1. monoclinic Ga₃BN₄ [Cm]: r2SCAN volume per atom 10 Å³ per atom
2. rhombohedral Ba₄NiRe₂O₁₂ [R3̄m]: r²SCAN+U volume per atom 14 Å³ per atom
3. orthorhombic SrFe₃(PO₄)₃ [Imma]: r²SCAN+U cV(298 K) 0.592 kJ/(kg K)
4. rhombohedral CsNa₂BiBr₆ [R3]: PBEsol volume per atom 35 Å³ per atom
5. orthorhombic CsLa₂AgS₄ [Cmcm]: r²SCAN+rVV10 mean Bader charge on cesium atoms 0.80 e, mean Bader charge on silver atoms 0.29 e, mean Bader charge on lanthanum atoms 1.91 e, mean Bader charge on sulfur atoms -1.23 e
6. MgSe2 [Pnnm], temperature: 300: r2SCAN c-axis lattice thermal conductivity at 300 K from the Boltzmann transport equation with r2SCAN 8.85 W/(m·K)
7. monoclinic USb₂O₆ [C2/m], holes in the valence band: r²SCAN + SOC (remark: The undoped crystal's own electrons and holes change the coefficient by 10 μV/K or more up to 10¹⁸ per cm³ at 900 K, and the second set's often at heavier doping and lower temperature too. Those values hang on the gap, and on giving electrons and holes the same relaxation time. r2SCAN usually makes a gap too narrow. HSE06 gives these bands a gap of 2.43 eV) Seebeck coefficient (1e+18 cm⁻³ doping, 600 K) 596 μV K⁻¹, Seebeck coefficient (1e+19 cm⁻³ doping, 600 K) 399 μV K⁻¹, Seebeck coefficient (1e+20 cm⁻³ doping, 600 K) 210 μV K⁻¹, Seebeck coefficient (1e+21 cm⁻³ doping, 600 K) 72 μV K⁻¹
8. CeAmV2O8 [I-4m2]: r²SCAN+U μ_0M_s 0.47 T, spin polarisation at the Fermi level 100 %
9. 2D heterostructure WSeS/MoS₂: r²SCAN+rVV10 adhesion energy 17.70 meV/Å^2, interlayer separation 3.389 Å, interface dipole (ID) -0.018 eV
10. C7H14Ag2N4S2 [P-1]: r²SCAN+rVV10 shifted to the HSE06 gap direct-transition absorption onset at α = 1 × 10⁴ cm⁻¹ 4.76 eV, calculated E_onset − Eg 0.52 eV, direct-transition absorption onset at α = 10 × 10⁴ cm⁻¹ 5.31 eV, α_dir(589 nm) 0.00 per μm, theoretical maximum power conversion efficiency of a 0.5 μm thick solar cell from direct absorption 0.0 %
11. tetragonal MgIr₄B₄ [P4₂/nmc]: r2SCAN plasma frequency ωp 3.91 eV, Fermi-surface rms average of vF 4.84 ×10⁵ m/s, λ × ρ0 16.6 ×10⁻¹⁶ Ω m², min. plasma freq. 3.27 eV, maximum plasma frequency 4.20 eV, ρ0λ along the best axis 14.9 ×10⁻¹⁶ Ω m²
12. amorphous SiO₂-SrO (molar ratio 63.4:36.6): r²SCAN+rVV10 (remark: a learned potential made the glass) minimum thermal conductivity at 300 K (Cahill-Pohl model) 0.86 W/(m·K), Cahill-Pohl minimum thermal conductivity at high temperature 0.95 W/(m·K), longitudinal speed of sound 4.82 km s⁻¹, shear-wave velocity VS 2.70 km s⁻¹
13. hexagonal Ti₄C₂GeZn [P6̄m2]: HSE06 (remark: doubtful: it includes the strain energy of another functional's geometry) E_form -0.8 eV per atom
14. orthorhombic Al₂Se₂S [Imm2], T = 300 K: r²SCAN+rVV10 50% thermal conductivity accumulation frequency 60 cm^-1, 90% thermal conductivity accumulation frequency 119 cm^-1
15. tetragonal Ta₄CoZn [P4/mcc]: r2SCAN total magnetic moment per atom 0.0 Bohr magnetons per atom
16. tetragonal Cs₂V₄O₉ [P4₂/m], T = 300 K: r²SCAN+U frequency at 50% cumulative lattice thermal conductivity for 100 nm grains 135 cm^-1, frequency at 90% cumulative lattice thermal conductivity for 100 nm grains 512 cm^-1
17. tetragonal Pd₄SO₃ [I4̄2m]: PBEsol E_form -0.5 eV per atom
18. delafossite AgAlO₂ [R3̄m]: HSE06 volume per atom 11 Å³ per atom [observed: AgAlO2 (P63/mmc): volume = 11.09 Å³/atom (diffraction)]
19. monoclinic Ca₂O₂BrCl₂ [C2/m]: OFR2 electronic density of states near the Fermi level (within about 0.4 eV) 0.337 states/eV per atom
20. 4H-SiC, defect pair of phosphorus substituting for carbon and aluminum substituting for silicon (PC–AlSi): HSE06 binding energy of the complex (isolated defects minus complex) for p-type limit, EF = Ev 0.32 eV, binding energy of the complex (isolated defects minus complex) for EF = Ev + Eg/2 0.49 eV, binding energy of the complex (isolated defects minus complex) for n-type limit, EF = Ec 0.49 eV, binding energy of the complex (isolated defects minus complex) for neutral pair from neutral constituents 3.46 eV
21. tetragonal HfAg₅ [P4/mmm], biaxial ε∥ = -1%, (001) plane: MACE-MPA-0 (machine-learned potential) volume per atom 19 Å³ per atom
22. cubic Ba₄CaB₃N₆ [Im3̄m], (2 1 1) slab, terminated by N (out of 3 N), with Ba₂CaB beneath: r2SCAN work function 2.7 eV
23. trigonal ordered W₀.₇₅Mo₀.₂₅Se₀.₅S₁.₅ [P3m1]: r²SCAN+rVV10 mean Bader charge on tungsten atoms 1.35 e, mean Bader charge on molybdenum atoms 1.32 e, mean Bader charge on selenium atoms -0.56 e, mean Bader charge on sulfur atoms -0.71 e
24. monoclinic WNi₄Pt₃ [C2/m]: r2SCAN elastic stiffness C44 132 GPa, elastic stiffness C55 87.7 GPa, elastic stiffness C66 141 GPa, elastic stiffness C15 -43.5 GPa, elastic stiffness C25 -2.0 GPa, elastic stiffness C35 12.9 GPa